Simulation summary

B3LYP run on α-Na3PS4 (remark: without LO-TO splitting) finished: highest-frequency Γ mode without LO–TO splitting = 550 cm⁻¹; vs lab value: highest zone-centre phonon 570 cm⁻¹ (powder, 100 K, Raman)
r2SCAN+rVV10 run on TbPm3Cs4Se8 in R-3m, No. 166 finished: energy above hull (E_hull) = 2 meV atom⁻¹, volumetric mass density = 5.48 g/cm³
HSE06 run on GaAl3N4 in Cm, C on N's site, site 2a at 0.44 0 0.76 finished: (3+/+) transition level above the valence band = 0.18 eV, (3+/+) transition level below the conduction band = 4.71 eV, (+/0) donor level above the valence band = 0.69 eV, (+/0) donor level below the conduction band = 4.20 eV, (0/-) acceptor level below the conduction band = 3.41 eV
r²SCAN run on NbZrSi2As2 in P4mm, No. 99, constrained to the TiNbSi2As2 lattice finished: ρ(300 K) = 19.8 μΩ·cm
r2SCAN with HSE06 band edges run on Na2KBO3 in Pmmn, No. 59, Mg_Na defect, in the growth environment that most promotes this defect (remark: further charges may be stable) finished: defect formation energy E^f for a mid-gap Fermi level = -0.22 eV
r2SCAN+rVV10 run on YSmGeBr2 in P3m1, No. 156 finished: effective mass of conduction electrons within the a–b plane = 0.23 m₀, electron effective mass along [001] = 1.1 m₀
r²SCAN run on ZnCo9V2 in P4/mmm, No. 123 finished: volume = 11.1 Å³/atom
r²SCAN run on Mo2Ti2C3 in C2/m, No. 12 finished: K_0 = 232 GPa
SevenNet-0 (machine-learned potential) run on CuNiCo in I4mm, No. 107 finished: E_f = 0.09 eV per atom
r2SCAN+rVV10 run on GaNiSrBa in R3m, No. 160 finished: electronic DOS at the Fermi energy = 1.17 per eV per atom
r2SCAN+rVV10 run on GdBrCl in Pm, No. 6, (100) slab finished: surface energy σ = 0.10 J m-2
r2SCAN+rVV10 run on SnGe3Te4 in R3m finished: magnetic moment per atom = 0.00 Bohr magnetons per atom
r²SCAN run on Zr2HfC2 in C2/c, No. 15 finished: Fermi-level DOS including spin-orbit effects = 0.45 per eV per atom, cohesion energy calculated with SO coupling = 7.33 eV per atom
r²SCAN run on Pd6RhTa2 in C2/m, No. 12 finished: E_f = -0.42 eV per atom
r2SCAN+U run on CrGaCuO4 in P4_122, No. 91 finished: E_f = -1.83 eV per atom
r²SCAN run on ErMnGa in Pnma finished: modulus of rigidity = 52 GPa, Young's modulus = 126 GPa